HSE06 gives SmZrF7 in P21 (remark: 4f levels left out) a theoretical band gap of 8.45 eV. r²SCANh gives Hg3Zn3S4Te2 in Cm, no. 8 a theoretical band gap of 0.94 eV. r²SCAN+D3(BJ) predicts that GeAs in C2/m has a theoretical band gap of 0.00 eV. Measurements on GeAs (monoclinic layered, C2/m) find a band gap of 0.8 eV (single crystal, 77 K, scanning tunnelling spectroscopy). HSE06 gives KNaMoF6 in P-31c, no. 163 a theoretical band gap of 2.28 eV.